DFT results

crystal, symmetry, system, method, result, observed
corundum-type V2O3, R-3c, -, DFT (PBE), net magnetization 0.00 μB/atom, -
Ba3Fe4O8Br2, R-3, -, DFT (PBE), net magnetization 0.00 μB/atom, -
Pd7Pb, P4/mmm, -, DFT (PBE), density 12.13 g/cm^3; cohesive energy E_c 3.74 eV per atom; electronic DOS g(E_F) 1.14 per eV per atom, -
SnSi11, Cm, "neutral silicon-site vacancy (V_{Si}) (site 9 of 11), Si-rich case, periodic cell with 36 atoms", DFT (r2SCAN), E_form 3.77 eV, -
BaCa6Cu, Cmcm, -, DFT (PBE), volume 40.2 Å³/atom, -
YTa4Se4S4, F-43m, -, DFT (PBE), volume 23.2 Å³/atom, -
ordered Si0.5Sn0.5 (100) surface, Ama2, 4.2 Å thick hydrogen-passivated film, r2SCAN+rVV10, theoretical direct band gap 2.121 eV, -
ZrAgAu (001) surface, Cmcm, -, DFT (PBE), "DFT-PBE activation barrier E_a for H2 dissociation from the gas phase 0.06 eV; DFT-PBE activation barrier E_a for H2(ads) dissociation 0.41 eV; PBE H2 dissociation transition state energy E_TS 0.06 eV; molecular adsorption energy of H2 (PBE) -0.35 eV; adsorption energy of dissociated H2 (neighboring fragments, PBE) -0.19 eV", -
δ-AuSn, P63/mmc, -, DFT (PBEsol), volume 22.5 Å³/atom, volume = 22.35 Å³/atom (diffraction)
ScPd2Al, Fm-3m, constrained to the ScPd2Sn lattice, LDA (VWN), theoretical energy gap 0.00 eV, -
Cd2BeSeTe2, I-4m2, -, DFT (PBE), formation energy from the elements -0.44 eV per atom, -
TlPdSb2O8, P-1, -, DFT (r2SCAN), formation energy from the elements -1.14 eV per atom, -
r-BN (11-20) surface, -, -, r2SCAN+rVV10, surface ionisation potential from a semi-local functional 8.02 eV; surface electron affinity at the semilocal level 3.36 eV, "BN (cubic, F-43m): surface electron affinity = -0.3 eV"
Mg3Zr4Al9, R3m, nonmagnetic calculation, DFT (r2SCAN), formation energy from the elements -0.43 eV per atom, -
3C-SiC, F-43m, -2.4% uniaxial strain along [110], MACE-MPA-0 (machine-learned potential), ΔE vs. the undeformed cell 7.823 meV/atom; uniaxial stress (tension positive) -9.998 GPa, -
ZrAlFe4, F-43m, "SL with (m, n) = (1, 1)", DFT (PBEsol), density 7.400 g/cm^3; mean distance to the closest neighbouring atom 2.510 Å; cell parameter a 6.743 Å; average nearest-neighbor distance around Zr (CN = 16) 2.828 Å; average nearest-neighbor distance around Al (CN = 16) 2.825 Å, -